DFT results

[DFT-r2SCAN] hexagonal AlZn3V3 (#176): shortest V–Al bond length = 2.68 Å, shortest V–Zn bond length = 2.68 Å
[DFT-r2SCAN] tetragonal ZnNiSrGe2 (#119): electric field gradient (EFG) V_zz at germanium nuclei = 7.84 ×10²¹ V/m², Ge quadrupolar asymmetry parameter η_Q = 0.31, Ge quadrupolar coupling magnitude = 37.2 MHz, highest zero-field quadrupole resonance frequency of the Ge nuclei = 6.15 MHz
[DFT-HSE06] monoclinic IrAg2Br4F2 (#12): calculated E_g = 0.7 eV
[DFT-r2SCAN] tetragonal Ga4ZnPt3Sr2 (#115): Fermi-level DOS projected onto Sr 4d orbitals (per eV per Sr atom) = 0.47, Fermi-level DOS projected onto Pt 5d orbitals (per eV per Pt atom) = 0.28, Fermi-level DOS projected onto Zn 3d orbitals (per eV per Zn atom) = 0.014, Fermi-level DOS projected onto Ga 4s orbitals (per eV per Ga atom) = 0.062, Fermi-level DOS projected onto Ga 4p orbitals (per eV per Ga atom) = 0.53
[r²SCAN+rVV10] trigonal Bi6RhBa2 (#164): absorption cross section per unit volume of a small sphere in water from 400 to 700 nm = 18 μm²/μm³, absorption cross section per unit volume of a small sphere in water from 700 to 1350 nm = 4.5 μm²/μm³
[DFT-r2SCAN] alpha-AlLi3H6(01-12), terminated by LiH2 over Li: energy of the lowest unoccupied surface state below the CBM = 0.17 eV, isotropic surface stress f (tensile positive) = -0.3 N/m
[DFT-PBEsol] hexagonal AlNb2N (#194): lowest q = 0 optical phonon frequency ν_opt (minus sign if imaginary) = 85.67 cm^-1
[r²SCAN+rVV10 with HSE06 band edges] vertical MoSSe/PtTeS heterostructure of monolayers: conduction band discontinuity ΔE_c (positive if higher in MoSSe) = 1.447 eV
[r²SCAN+U+rVV10] AgMoCl4 (C2/c): E_above_hull = 24 meV atom⁻¹, mass per unit volume = 3.94 g cm⁻³
[DFT-HSE06] tetragonal AgCmTe2 (#113): calculated E_g = 1.5 eV
[DFT-r2SCAN] tetragonal Zn4Ag4Mg (#139): reflectance (λ = 450 nm) = 71 %, reflectance (λ = 550 nm) = 77 %, reflectance (λ = 633 nm) = 82 %, reflectance (λ = 650 nm) = 83 %
[r²SCAN+rVV10] triclinic GdPSe3S (#2): effective mass of electrons in the layer plane = 0.81 m0, electron effective mass for density of states calculations = 1.6 m0, N_c at 300 K = 5.2e+19 cm⁻³, energy offset of the next same-spin conduction band = 0.25 eV, effective hole mass = 2.0 m0, in-plane hole mass = 1.8 m0
[DFT-PBEsol] hexagonal ZnBaGe (#187): Debye temperature derived from elastic moduli = 256.5 K
[r²SCAN shifted to the HSE06 gap] triclinic KAuS2O8 (#2): n(0) = 1.85, high-frequency dielectric constant = 3.41, refractive index at a wavelength of 589 nm = 1.92, birefringence in the long-wavelength limit = 0.367, Δn at 589 nm = 0.463, ν_d = 14
[DFT-r2SCAN] monoclinic Na3ReO6H2 (#11): effective mass of electrons = 7.20 m0
[N12] trigonal In3Cu8Mg (#156), Vac_Cu× defect (site 1 of 4), 36-atom cell: DOS within ~0.4 eV of E_F = 0.287 states/eV per atom
[DFT-r2SCAN] Ba2BiCmO6 (P21/c): highest spin moment in any atom-centred sphere = 6.25 μ_B, energy by which the best altermagnetic configuration is favored over the best non-altermagnetic one = -0.6 meV per magnetic atom
[r²SCAN with HSE06 band edges] tetragonal Ga2GeSe (#122), N_Ge defect: (+1/-1) transition level above the valence band = 0.97 eV, (+1/-1) transition level below the conduction band = 0.22 eV
[r²SCAN+rVV10] MgAlC (R-3m): width of the hyperbolic region = 0.00 eV, average interband dielectric loss factor ε″ over the 800–2500 nm band = 19
[r²SCAN+U] trigonal Mo2FeKO8 (#164): formation energy = -2.0 eV/atom
[r²SCAN+D3(BJ)] monoclinic GaIn3Se3S (#8), at 6 GPa: longest Ga bond length in the first coordination shell = 2.569 Å, ΔV/V_0 = -12.63 %
[r²SCAN+rVV10] rhombohedral K2RbAsCl6 (#146): number of 4p electrons per arsenic atom in filled states = 2.2, number of 3p electrons per chlorine atom in filled states = 5.6, band center ε_3p − E_VBM of occupied Cl states = -1.70 eV
[DFT-r2SCAN] monoclinic Cd2MgO3 (#9): highest linear electro-optical (Pockels) coefficient = 5.25 pm/V, largest EO figure of merit n³r = 49.2 pm/V, largest n³r divided by the dielectric constant along the field = 5.60 pm/V
[r²SCAN+rVV10] Sc2SbTe (R-3m): formation energy = -1.3 eV/atom
[DFT-PBEsol] monoclinic Zn7Se2Te5 (#12): lowest q = 0 optical phonon frequency ν_opt (minus sign if imaginary) = -83.61 cm^-1
[DFT-r2SCAN] hexagonal GaPtMg (#189): compression modulus = 113 GPa
[DFT-r2SCAN] hexagonal Bi3AuZr5 (#193): formation energy = -0.6 eV/atom
[DFT-r2SCAN] rhombohedral IrCaO3 (#148): compression modulus = 153 GPa; vs lab value: IrCaO3 (Cmcm): bulk modulus 181 GPa (single crystal, single-crystal compression to 8 GPa)
[r²SCAN+rVV10] AuInS2 (Pccm): E_above_hull = 34 meV atom⁻¹, cohesive energy E_c = 3.63 eV/atom, mass per unit volume = 6.56 g cm⁻³, formation energy with SOC = -0.463 eV/atom
[PBEsol, at 300 K with vibrations, on the crystal relaxed again in that] γ-CuBr (#216): volume = 22 Å3/atom; vs lab value: volume 23.03 Å³/atom (diffraction)
[DFT-HSE06] triclinic Mo4O11 (#1): largest magnitude of the magnetisation integrated over one Mo-centred atomic sphere = 1.02 μ_B, largest magnitude of the magnetisation integrated over one O-centred atomic sphere = 0.11 μ_B
[DFT-r2SCAN] Ti2NbCo4Ge4 (Immm), -0.75% biaxial strain in the (010) plane: longest Ti bond length in the first coordination shell = 2.749 Å, strain component in the direction normal to (010) = 0.588 %